| crystal | symmetry | method | volume per atom [A^3/atom] | experiment |
|---|---|---|---|---|
| Ta3Mo3C4 | #99 | DFT (PBEsol) | 12 | - |
| NbHTeS | R3m | r²SCAN+rVV10 | 17 | - |
| Li3TaSe2Te2 | #35 | HSE06 hybrid DFT | 34 | - |
| ordered In0.4Ga0.6As0.4Sb0.6 | #160 | HSE06 hybrid DFT | 29 | - |
| CaHfRu6B4 | #47 | r2SCAN meta-GGA | 13 | - |
| CuHPO3·2H2O | #19 | r2SCAN meta-GGA | 9 | volume = 9.20 Å³/atom (193 K, diffraction) |
| TiV5Al2C4 | P3m1 | PET-OMAD-S (machine-learned potential) | 11 | - |
| Ra3GaN3 | #14 | r2SCAN meta-GGA | 22 | - |